PET-OMAD-S (machine-learned potential) predicts that Mg4AgPt3Sb4 [P-43m, No. 215] has a mean linear thermal expansion coefficient at 300 K of 12.53 10⁻⁶/K, a mean Grüneisen parameter at 300 K of 1.684, a heat capacity at constant pressure at 300 K of 290.6 J/(mol K) and an entropy at 298.15 K of 446.8 J/(mol K).
PBEsol gives CoAl2 [Fm-3m, No. 225] a mean linear thermal expansion coefficient at 300 K of 9.275 10⁻⁶/K, a mean Grüneisen parameter at 300 K of 1.363, a heat capacity at constant pressure at 300 K of 68.61 J/(mol K) and an entropy at 298.15 K of 74.88 J/(mol K).
Experiment gives CdSe (P63mc) a linear thermal expansion coefficient of 3.8 10⁻⁶/K (300 K) and a heat capacity of 49.4 J/(mol K) (298 K, experimental value quoted from handbooks). Experiment gives CdSe (α, P63mc) a standard entropy of 84.5 J/(mol K) (single crystal, 298.15 K, vapour pressure). LDA gives zinc blende cadmium(II) selenide (CdSe) a mean linear thermal expansion coefficient at 300 K of 3.042 10⁻⁶/K, a mean Grüneisen parameter at 300 K of 0.365, a heat capacity at constant pressure at 300 K of 48.02 J/(mol K) and an entropy at 298.15 K of 84.40 J/(mol K).
r²SCAN predicts that CdAs2 [I4122] has a mean linear thermal expansion coefficient at 300 K of 9.152 10⁻⁶/K, a mean Grüneisen parameter at 300 K of 0.775, a heat capacity at constant pressure at 300 K of 71.79 J/(mol K) and an entropy at 298.15 K of 117.12 J/(mol K).
r²SCAN predicts that Mg2SnGeP4 [I-4] has a mean linear thermal expansion coefficient at 300 K of 4.189 10⁻⁶/K, a mean Grüneisen parameter at 300 K of 0.547, a heat capacity at constant pressure at 300 K of 175.36 J/(mol K) and an entropy at 298.15 K of 211.68 J/(mol K).
PBEsol gives Cu3InRh2O6 [C2/m, No. 12] a mean linear thermal expansion coefficient at 300 K of 3.821 10⁻⁶/K, a mean Grüneisen parameter at 300 K of 0.673, a heat capacity at constant pressure at 300 K of 230.5 J/(mol K) and an entropy at 298.15 K of 256.8 J/(mol K).
PET-OMAD-S (machine-learned potential) gives LaCu2Si2 [Fmmm, No. 69] a mean linear thermal expansion coefficient at 300 K of 11.50 10⁻⁶/K, a mean Grüneisen parameter at 300 K of 1.574, a heat capacity at constant pressure at 300 K of 117.00 J/(mol K) and an entropy at 298.15 K of 157.55 J/(mol K).
Experiment gives Ru (P63/mmc) a linear thermal expansion coefficient of 6.7 10⁻⁶/K (polycrystal, 273 to 373 K) and a heat capacity of 24.1 J/(mol K) (298.15 K, evaluated compilation). Experiment gives Ru (hcp, P63/mmc) a standard entropy of 28.9 J/(mol K) (298 K). PBEsol predicts that face-centered cubic elemental ruthenium (Ru) has a mean linear thermal expansion coefficient at 300 K of 7.559 10⁻⁶/K, a mean Grüneisen parameter at 300 K of 2.590, a heat capacity at constant pressure at 300 K of 24.69 J/(mol K) and an entropy at 298.15 K of 31.11 J/(mol K).
In experiments on CuGaSe2 (I-42d), the linear thermal expansion coefficient is 5.2 10⁻⁶/K (along c, 295 K). r²SCAN predicts that chalcopyrite CGSe (CuGaSe2) [I-42d, No. 122] has a mean linear thermal expansion coefficient at 300 K of 8.974 10⁻⁶/K, a mean Grüneisen parameter at 300 K of 1.050, a heat capacity at constant pressure at 300 K of 95.28 J/(mol K) and an entropy at 298.15 K of 144.40 J/(mol K).
r²SCAN predicts that CuAgAl2Se4 [I-4, No. 82] has a mean linear thermal expansion coefficient at 300 K of 7.543 10⁻⁶/K, a mean Grüneisen parameter at 300 K of 0.898, a heat capacity at constant pressure at 300 K of 185.36 J/(mol K) and an entropy at 298.15 K of 284.08 J/(mol K).
When AlF3 (R-3c) is measured, the heat capacity is 75.1 J/(mol K) (298 K) and the standard entropy is 66.4 J/(mol K) (hexagonal, 298 K). PBEsol gives rhombohedral aluminium trifluoride (AlF3) a mean linear thermal expansion coefficient at 300 K of 20.15 10⁻⁶/K, a thermal expansion coefficient across the c axis at 300 K of 28.93 10⁻⁶/K, a thermal expansion coefficient along the c axis at 300 K of 2.599 10⁻⁶/K, a mean Grüneisen parameter at 300 K of 0.704, a heat capacity at constant pressure at 300 K of 75.88 J/(mol K) and an entropy at 298.15 K of 68.60 J/(mol K).
r²SCAN gives Ti2NbAl9 [P-3m1, No. 164] a mean linear thermal expansion coefficient at 300 K of 10.54 10⁻⁶/K, a mean Grüneisen parameter at 300 K of 1.622, a heat capacity at constant pressure at 300 K of 271.4 J/(mol K) and an entropy at 298.15 K of 273.4 J/(mol K).
PET-OMAD-S (machine-learned potential) gives antiperovskite Sc3BIn a mean linear thermal expansion coefficient at 300 K of 6.361 10⁻⁶/K, a mean Grüneisen parameter at 300 K of 0.766, a heat capacity at constant pressure at 300 K of 112.70 J/(mol K) and an entropy at 298.15 K of 157.60 J/(mol K).
In the lab, HfPd2Al (cubic Heusler, Fm-3m) shows a linear thermal expansion coefficient of 14 10⁻⁶/K (293 to 723 K, high-temperature powder x-ray diffraction). PBEsol predicts that HfPd2Al [P63/mmc, No. 194] has a mean linear thermal expansion coefficient at 300 K of 9.002 10⁻⁶/K, a mean Grüneisen parameter at 300 K of 1.920, a heat capacity at constant pressure at 300 K of 96.52 J/(mol K) and an entropy at 298.15 K of 136.92 J/(mol K).
In the lab, SrO (Fm-3m) shows a linear thermal expansion coefficient of 13.5 10⁻⁶/K (cubic, 293 to 923 K), a Grüneisen parameter of 1.74, a heat capacity of 10.8 cal/(mol K) (298 K) and a standard entropy of 54.9 J/(mol K) (298 K). PBEsol gives rock salt strontium monoxide (SrO) a mean linear thermal expansion coefficient at 300 K of 12.82 10⁻⁶/K, a mean Grüneisen parameter at 300 K of 1.634, a heat capacity at constant pressure at 300 K of 45.80 J/(mol K) and an entropy at 298.15 K of 55.04 J/(mol K).
In the lab, MgSe (rock salt, Fm-3m) at ambient pressure shows a heat capacity of 47.98 J/(mol K) (298 K) and a standard entropy of 62.76 J/(mol K) (298 K). PET-OMAD-S (machine-learned potential) predicts that zinc blende magnesium selenide (MgSe) (at 1.5 GPa) has a mean linear thermal expansion coefficient at 300 K of 3.083 10⁻⁶/K, a mean Grüneisen parameter at 300 K of 0.324, a heat capacity at constant pressure at 300 K of 45.90 J/(mol K) and an entropy at 298.15 K of 69.04 J/(mol K).
r²SCAN gives Cu2InGaSe4 [I-4, No. 82] a mean linear thermal expansion coefficient at 300 K of 8.764 10⁻⁶/K, a mean Grüneisen parameter at 300 K of 1.008, a heat capacity at constant pressure at 300 K of 191.68 J/(mol K) and an entropy at 298.15 K of 304.00 J/(mol K).
PBEsol gives Ga4P3N [Cm, No. 8] a mean linear thermal expansion coefficient at 300 K of 5.402 10⁻⁶/K, a mean Grüneisen parameter at 300 K of 0.769, a heat capacity at constant pressure at 300 K of 171.04 J/(mol K) and an entropy at 298.15 K of 201.28 J/(mol K).
PBEsol gives ZrSnO4 [I41md, No. 109] a mean linear thermal expansion coefficient at 300 K of 2.665 10⁻⁶/K, a mean Grüneisen parameter at 300 K of 0.614, a heat capacity at constant pressure at 300 K of 115.74 J/(mol K) and an entropy at 298.15 K of 114.72 J/(mol K).
PET-OMAD-S (machine-learned potential) gives YSc3Ag4 [Im-3m, No. 229] a mean linear thermal expansion coefficient at 300 K of 16.01 10⁻⁶/K, a mean Grüneisen parameter at 300 K of 1.941, a heat capacity at constant pressure at 300 K of 198.64 J/(mol K) and an entropy at 298.15 K of 335.92 J/(mol K).
As measured, Lu2Si2O7 (C2/m) has a linear thermal expansion coefficient of 5.4 10⁻⁶/K (polycrystal, 295 to 1523 K, dilatometry up to 1250 °C). r²SCAN gives Lu2Si2O7 (lutetium disilicate) [C2/m, No. 12] a mean linear thermal expansion coefficient at 300 K of 1.284 10⁻⁶/K, a mean Grüneisen parameter at 300 K of 0.271, a heat capacity at constant pressure at 300 K of 187.4 J/(mol K) and an entropy at 298.15 K of 191.1 J/(mol K).
PET-OMAD-S (machine-learned potential) predicts that Ni3AuIn8 [Pm-3m, No. 221] has a mean linear thermal expansion coefficient at 300 K of 16.37 10⁻⁶/K, a mean Grüneisen parameter at 300 K of 2.148, a heat capacity at constant pressure at 300 K of 299.0 J/(mol K) and an entropy at 298.15 K of 490.2 J/(mol K).
r²SCAN predicts that NbMo [Pm-3m, No. 221] has a mean linear thermal expansion coefficient at 300 K of 5.717 10⁻⁶/K, a mean Grüneisen parameter at 300 K of 1.654, a heat capacity at constant pressure at 300 K of 47.66 J/(mol K) and an entropy at 298.15 K of 58.92 J/(mol K).
PBEsol gives wolframite-type scandium orthotantalate (ScTaO4) a mean linear thermal expansion coefficient at 300 K of 3.693 10⁻⁶/K, a mean Grüneisen parameter at 300 K of 0.752, a heat capacity at constant pressure at 300 K of 113.04 J/(mol K) and an entropy at 298.15 K of 107.82 J/(mol K).
PBEsol predicts that TiZnIr2 [P4/mmm, No. 123] has a mean linear thermal expansion coefficient at 300 K of 7.762 10⁻⁶/K, a mean Grüneisen parameter at 300 K of 2.081, a heat capacity at constant pressure at 300 K of 95.32 J/(mol K) and an entropy at 298.15 K of 129.68 J/(mol K).
Measurements on InN (P63mc) find a heat capacity of 41.7 J/(mol K) (298 K) and a standard entropy of 10.4 cal/(mol K) (298.15 K). Measurements on InN (wurtzite, P63mc) find a linear thermal expansion coefficient of 3.8 10⁻⁶/K (298 K). r²SCAN predicts that rock salt indium mononitride (InN) has a mean linear thermal expansion coefficient at 300 K of 10.16 10⁻⁶/K, a mean Grüneisen parameter at 300 K of 2.063, a heat capacity at constant pressure at 300 K of 42.74 J/(mol K) and an entropy at 298.15 K of 46.66 J/(mol K).
r²SCAN gives Pt4In7Sn [P-43m, No. 215] a mean linear thermal expansion coefficient at 300 K of 11.90 10⁻⁶/K, a mean Grüneisen parameter at 300 K of 2.057, a heat capacity at constant pressure at 300 K of 301.3 J/(mol K) and an entropy at 298.15 K of 515.0 J/(mol K).
PBEsol predicts that InGa3N4 [Cm, No. 8] has a mean linear thermal expansion coefficient at 300 K of 3.949 10⁻⁶/K, a mean Grüneisen parameter at 300 K of 0.815, a heat capacity at constant pressure at 300 K of 147.44 J/(mol K) and an entropy at 298.15 K of 146.64 J/(mol K).
PBEsol gives B2 PdCu a mean linear thermal expansion coefficient at 300 K of 12.05 10⁻⁶/K, a mean Grüneisen parameter at 300 K of 2.176, a heat capacity at constant pressure at 300 K of 49.30 J/(mol K) and an entropy at 298.15 K of 68.94 J/(mol K).
Measurements on BiVO4 (monoclinic, C2/c) find a linear thermal expansion coefficient of 4.664 10⁻⁶/K (ceramic, 298 to 508 K, dilatometry). PBEsol predicts that zircon-type bismuth vanadium tetraoxide (BiVO4) has a mean linear thermal expansion coefficient at 300 K of 6.921 10⁻⁶/K, a thermal expansion coefficient across the c axis at 300 K of 4.236 10⁻⁶/K, a thermal expansion coefficient along the c axis at 300 K of 12.29 10⁻⁶/K, a mean Grüneisen parameter at 300 K of 1.087, a heat capacity at constant pressure at 300 K of 117.18 J/(mol K) and an entropy at 298.15 K of 144.30 J/(mol K).
Experiment gives ScB2 (P6/mmm) a linear thermal expansion coefficient of 7.1 10⁻⁶/K (293 to 873 K, average over directions) and a linear thermal expansion coefficient of 4.9 10⁻⁶/K (along c, 303 to 1373 K). PBEsol predicts that AlB2-type scandium diboride (ScB2) has a mean linear thermal expansion coefficient at 300 K of 5.611 10⁻⁶/K, a thermal expansion coefficient across the c axis at 300 K of 4.425 10⁻⁶/K, a thermal expansion coefficient along the c axis at 300 K of 7.985 10⁻⁶/K, a mean Grüneisen parameter at 300 K of 1.229, a heat capacity at constant pressure at 300 K of 48.75 J/(mol K) and an entropy at 298.15 K of 33.06 J/(mol K).
When CsI (B2, Pm-3m) is measured, the standard entropy is 123.1 J/(mol K) (298.15 K). When CsI (CsCl structure, Pm-3m) is measured, the Grüneisen parameter is 2 (298 K, thermal expansion data). When CsI (Pm-3m) is measured, the linear thermal expansion coefficient is 48 10⁻⁶/K (300 K) and the heat capacity is 52.8 J/(mol K) (298.15 K, evaluated compilation). PBEsol gives rock salt caesium iodide (CsI) a mean linear thermal expansion coefficient at 300 K of 39.76 10⁻⁶/K, a mean Grüneisen parameter at 300 K of 1.626, a heat capacity at constant pressure at 300 K of 52.54 J/(mol K) and an entropy at 298.15 K of 126.14 J/(mol K).